{"formula": "Ba2Hg3Sn", "sg": "Cm", "xc": "r2SCAN", "per-atom electron population of the occupied Sn(5p) states": 4.0, "centroid of the occupied Sn 5p PDOS (E_F = 0) [eV]": -1.84}
{"formula": "K2Sc2SnS6", "sg": "C2/m", "xc": "HSE06", "calculated min. direct gap [eV]": 2.69, "calculated electronic band gap E_g with SOC included [eV]": 2.16, "calculated smallest direct gap including spin–orbit coupling (SOC) [eV]": 2.68}
{"formula": "β′-gadolinium molybdate", "xc": "r2SCAN", "volume [A^3/atom]": 17, "lab value": "volume 17.03 Å³/atom (diffraction)"}
{"formula": "BaPdIn5", "sg": "P4/mmm", "xc": "r2SCAN", "PDOS(E_F) of barium 5d orbitals per eV per atom of Ba": 0.43, "PDOS(E_F) of palladium 4d orbitals per eV per atom of Pd": 0.17, "PDOS(E_F) of indium 5s orbitals per eV per atom of In": 0.071, "PDOS(E_F) of indium 5p orbitals per eV per atom of In": 0.33}
{"formula": "Na3PdH5", "sg": "P4/mbm", "xc": "r²SCAN+rVV10", "heat of formation [eV atom⁻¹]": -0.3}
{"formula": "Gd2Al3Ge4", "sg": "Cmce", "xc": "r2SCAN", "N(E_F) [per eV per atom]": 0.27}
{"formula": "cubic Al (111) contact to hexagonal MnTe (10-12)", "xc": "r²SCAN+rVV10 with HSE06 band edges", "remark": "this method failed a lab check: a barrier's change between two metals on one substrate", "n-SBH [eV]": 0.651, "p-SBH [eV]": 0.414}
{"formula": "ScHfGa3", "sg": "Cmcm", "xc": "r2SCAN", "per-atom electron population of the occupied Ga(4p) states": 2.3, "centroid of the occupied Ga 4p PDOS (E_F = 0) [eV]": -3.48}
{"formula": "Zr5SnSi2", "sg": "I4/mcm", "xc": "PBEsol", "volume [A^3/atom]": 20}
{"formula": "Al(OH)2Br·2H2O", "sg": "C2/c", "xc": "r²SCAN+rVV10", "heat of formation [eV atom⁻¹]": -1.5}
{"formula": "Ru7Ir", "sg": "Fmm2", "xc": "PBEsol", "Θ_D (elastic) [K]": 550.4}
{"formula": "VRh2Zn", "sg": "Fm-3m", "xc": "r2SCAN", "mean local plus induced spin moment per V atom [μ_B]": 1.84}